Computed values

r²SCANh run on double perovskite La₂MgTiO₆ finished: static εr = 30; vs expt.: static permittivity = 28.4 (powder, Hakki-Coleman microwave resonator)
r2SCAN meta-GGA run on K6Pb2O5 in P-1 finished: C44 = 17.6 GPa, C55 = 15.4 GPa, C66 = 14.3 GPa, C14 = 2.0 GPa, C15 = 2.4 GPa, C16 = -1.3 GPa
HSE06 hybrid DFT run on Bi2 S3 in P31c, #159, -0.8% biaxial strain in the (0001) plane finished: strain along the (0001) plane normal = 0.127 %
HSE06 hybrid DFT run on Mo1 O4 Pb1 in I4₁/amd, #141 finished: calculated energy band gap = 4.0 eV
HSE06+SOC run on Ga1 P1 Pt5 in P4/mmm, #123 finished: intrinsic carrier density at 300 K = 1.2e+21 cm^-3, intrinsic carrier density at 600 K = 1.2e+21 cm^-3, intrinsic carrier density at 900 K = 1.3e+21 cm^-3
DFT (PBEsol) run on Ti3NbPdPt in I4/mmm (remark: doubtful: the cell and its end members may not have kept one structure) finished: ΔH_mix relative to Ti₃NbPd₂ (P4/mmm) and Ti₃NbPt₂ (P4/mmm) = -15.00 meV atom⁻¹
r²SCAN+rVV10 run on Pd3 Sb3 Sr2 in Immm, #71 finished: R(450 nm) = 43 %, R(550 nm) = 39 %, R(633 nm) = 42 %, R(650 nm) = 42 %
r2SCAN meta-GGA run on Cd2Ge7O16 in P-4b2 finished: n-type DOS effective mass = 0.30 m0, electron effective density of states (Nc) at 300 K = 4.2e+18 cm^-3, splitting between the lowest and second-lowest conduction bands = 1.77 eV, effective mass of holes = 13 m0, hole density-of-states effective mass = 13 m0, effective density of states at the valence band edge at 300 K = 1.1e+21 cm^-3
r²SCAN+rVV10 run on C12H8CoN4 in C2/c finished: C46 = 0.7 GPa
HSE06 hybrid DFT run on K1 Na2 P1 in Pmmn, #59 finished: calculated energy band gap = 0.9 eV
HSE06 hybrid DFT run on O4 P1 Tl3(101̄0) surface in P6₃, #173, top layer Tl, then O, from the bulk band edges finished: surface IP = 5.5 eV
HSE06 hybrid DFT run on θ-Al2O3 in C2/m, Si on Al's site next to Si on Al's site (remark: shallow levels aren't counted) finished: most positive stable charge state = 2 e, lower limit of the stable charge-state range = -2 e
DFT (PBEsol) run on ordered Mg₀.₈Zn₀.₂Ag(110) surface in P4/mmm, #123, 4.6 Å film finished: calculated energy band gap = 0.0 eV
r2SCAN meta-GGA run on Pa1 Pt1 Rh2 in P4/mmm, #123 finished: density of states at the Fermi energy = 0.80 per eV per atom
r²SCAN+rVV10 run on CrPS₄ bilayer (remark: this method failed a lab check: work of separation) finished: work of separation = 0.257 J/m²
r2SCAN meta-GGA run on Ge16 Mn1 P32 Zn15 in I4̄, #82 (remark: the magnetic order is undecided) finished: magnetic moment = 0.1 μB per atom